zirconium manganese cobalt germanide ZrMnCoGe (F-43m), constrained to the TiMnCoGe lattice by PET-OMat-S (machine-learned potential) -> lowest q = 0 optical phonon frequency ν_opt (minus sign if imaginary) 243.5 cm⁻¹
W-Co compound WCo5 (Pm) by PBEsol+DMFT -> long-time d-shell moment in the paramagnet (maximum over sites) 0.625 μB, maximum equal-time d-shell moment 1.597 μB, quasiparticle mass renormalisation 1.872
tetragonal Sr3Ti2O7(001)/cubic GaAs(100) stack by r2SCAN+rVV10 with HSE06 band edges -> barrier height for holes going from Sr3Ti2O7 to GaAs -2.93 eV, barrier height for electrons going from GaAs to Sr3Ti2O7 -0.782 eV
rubidium cobalt selenide Rb2CoSe2 (Ibam) by r²SCAN -> magnetic ordering temperature in the mean-field approximation 369 K, Weiss temperature θW -355 K, bandwidth of the spin-wave dispersion 70 meV, speed of the fastest magnons 34 km/s
Mn-Fe-Pd compound Mn2Fe3Pd2 (I4mm) by PBEsol -> density 9.626 g/cm^3, ⟨dNN⟩ 2.458 Å, lattice constant a 2.769 Å, unit-cell edge length c 22.07 Å, mean bond length between the Pd site and its 12 nearest neighbours 2.722 Å
tetragonal Rb2HgO2(001) covered by cubic TiN(100), coincidence cell 2 by r2SCAN+rVV10 -> shortest distance across the interface 1.87 Å, interface dipole potential 2.39 eV
CdInSbTe (Pmn21), (010) surface by HSE06, as a correction to r2SCAN+rVV10 -> surface ionization energy (HSE06) 5.01 eV, surface hybrid-functional (HSE06) electron affinity at the most stable facet 3.97 eV
K2Mg(CO3)2 (R-3m) by revPBE -> K0 35 GPa [expt.: bulk modulus = 57 GPa (single crystal, synchrotron single-crystal XRD in a diamond-anvil cell)]
Ti-V-Sn compound TiV2Sn (Ama2) by r²SCAN -> free-carrier plasma frequency 1.31 eV, RMS Fermi velocity 1.26 ×10⁵ m/s, ρλ 38.3 ×10⁻¹⁶ Ω m², minimum unscreened plasma frequency 1.14 eV, maximum Drude plasma frequency 1.47 eV, figure of merit ρλ along the optimal transport axis 30.7 ×10⁻¹⁶ Ω m²
C15 GdPt2 by B3LYP -> formation energy from the elements -1.2 eV atom⁻¹ [expt.: formation enthalpy = -299.9 kJ/mol (powder, direct synthesis calorimetry)]
NaGeTaO5 (C2/c), holes by HSE06 with spin–orbit coupling (remark: The holes are so heavy that they may hop rather than move in bands, which the calculation assumes) -> Seebeck coefficient at 300 K and a carrier concentration of 1e+18 cm⁻³ 756 μV/K, Seebeck coefficient at 300 K and a carrier concentration of 1e+19 cm⁻³ 557 μV/K, Seebeck coefficient at 300 K and a carrier concentration of 1e+20 cm⁻³ 359 μV/K, Seebeck coefficient at 300 K and a carrier concentration of 1e+21 cm⁻³ 166 μV/K
L10 FePd (P4/mmm), 120° spin spiral by PBEsol -> D(E) averaged from about 0.4 eV below to about 0.4 eV above EF 1.450 states/eV per atom, largest single-site spin moment (m_max) 2.797 μB, energy relative to the FM-initialized state 220.7 meV per Fe atom [expt.: FePd (P4/mmm): ordered moment = 3.01 μB (for Fe, extrapolated from room temperature to 0 K, by neutron diffraction)]
V0.75Pd0.25F3 (C2/c), substitutionally disordered alloy by r2SCAN+U -> formation energy from the elements -2.8 eV atom⁻¹
molybdenum nitride Mo3N4 (Pbcn) by r2SCAN+rVV10 -> calculated energy gap 0.0 eV
Mg-Zn-Ga compound Mg3Zn2Ga3 (Cmcm) by r²SCAN -> ratio of absorption cross-section to particle volume for a small sphere suspended in water at wavelengths of 400 to 700 nm 7.8 μm²/μm³, ratio of absorption cross-section to particle volume for a small sphere suspended in water at wavelengths of 700 to 1350 nm 3.2 μm²/μm³
hafnium selenide HfSe3 (P21/m) by r2SCAN+rVV10 -> bulk/shear modulus ratio 1.61, longitudinal wave velocity 3.13 km/s, transverse acoustic velocity 1.83 km/s, average elastic wave velocity vm 2.03 km/s, Debye temperature 210 K, minimal lattice thermal conductivity (k_min) 0.46 W m⁻¹ K⁻¹